DFT results

NbP (space group I41md) | r2SCAN with spin–orbit coupling (remark: The undoped crystal's own electrons and holes change the coefficient by 10 μV/K or more up to 10²⁰ per cm³ at 300 K, up to 10²⁰ at 600 K and up to 10²¹ at 900 K, and the second set's often at heavier doping and lower temperature too. Those values, of which some even have their sign reversed, hang on the overlap, and on giving electrons and holes the same relaxation time. r2SCAN can close a real gap. HSE06 gives these bands no gap) | 300 K thermoelectric power (TEP) without doping: -26 μV K⁻¹ | 600 K thermoelectric power (TEP) without doping: -14 μV K⁻¹ | 900 K thermoelectric power (TEP) without doping: -13 μV K⁻¹
rhombohedral SrCoF₆ (strontium cobalt fluoride) (space group R3̄) | r2SCAN+U | T_CW: -0.71 K
β-niobium subnitride (space group P3̄1m) | rMS-RPBEl | formation energy: -0.86 eV atom⁻¹ [measured: formation enthalpy = -255.6 kJ/mol (298.15 K, combustion bomb calorimetry)]
trigonal FeIr₄B₂ (iron iridium boride) (space group P3̄m1) | r²SCAN | ρ: 16.74 g/cm^3 | ΔE vs. competing phases: 64 meV atom⁻¹ | cohesive energy of the solid: 6.67 eV atom⁻¹ | total density of states (TDOS) at E_F: 0.46 per eV per atom
trigonal CNV₄ (space group P3̄m1) | r2SCAN+rVV10 | total magnetic moment per atom: 0.00 Bohr magnetons per atom
Na4Ge2Se5 (space group P-1) | r2SCAN+rVV10 shifted to the HSE06 gap | refractive index at 589 nm nearly normal to the ac plane: 2.40 | refractive index at 589 nm normal to the bc plane: 2.60 | refractive index along the c axis at 589 nm: 2.62
Hf4C2S (space group R-3m) | r²SCAN | total magnetic moment per atom: 0.05 Bohr magnetons per atom
triclinic Li₂PbPuBr₈ (lithium lead plutonium bromide) (space group P1̄) | r2SCAN+rVV10 shifted to the HSE06 gap | refractive index at 589 nm at 8° to the c axis: 1.94 | index of refraction at 589 nm along a principal axis tilted 22° from a: 2.00 | refractive index at 589 nm in a direction 35° from the b axis: 2.16
monoclinic AgBaLuS₂Te (space group P2₁/m) | r2SCAN+rVV10 | nearest-neighbour Ag–S distance: 2.58 Å | nearest-neighbour Lu–S distance: 2.63 Å | nearest-neighbour Ag–Te distance: 2.83 Å | nearest-neighbour Ba–S distance: 3.16 Å
cubic B₁₂Fr₂H₁₂ (space group Fm3̄) | r²SCAN | E_hull: 0.0 meV atom⁻¹ | ρ: 2.59 g/cm^3 | SOC-corrected formation energy: -0.415 eV atom⁻¹
La2Mg15Zn2 (space group R-3m) | r²SCAN | formation energy: -0.07 eV atom⁻¹
cubic Ag₃P₆Si₃Sn₂ (space group I4̄3m) | r2SCAN with spin–orbit coupling | spin-orbit-induced spin splitting in the valence band: 2 meV | magnitude of the conduction-band spin splitting: 1 meV
trigonal CdO₆PbTe (space group P3̄1c) | r²SCAN | Te 5s orbital occupancy per atom: 0.7 | centre of gravity of the occupied Te 5s states with respect to the top of the valence band: -9.34 eV | Te 5p orbital occupancy per atom: 1.2 | centre of gravity of the occupied Te 5p states with respect to the top of the valence band: -4.88 eV | O 2p orbital occupancy per atom: 5.0 | centre of gravity of the occupied O 2p states with respect to the top of the valence band: -2.14 eV
TbPO4 (space group I41/amd) | revPBE, Reuss's bound, as under hydrostatic pressure | compression modulus: 114 GPa
triclinic intermetallic NiPt (space group P1̄) | r²SCAN | elastic constant C44: 74.0 GPa | elastic constant C55: 76.5 GPa | elastic constant C66: 83.2 GPa | elastic constant C14: -0.5 GPa | elastic constant C15: -21.2 GPa | elastic constant C16: -2.3 GPa
tetragonal Co₂AlGe (cobalt aluminum germanide) (space group P4/mmm), on the lattice of Co2AlSi | GGA-PBEsol | softest optical mode frequency at q = 0 (negative if unstable): 170.0 cm^-1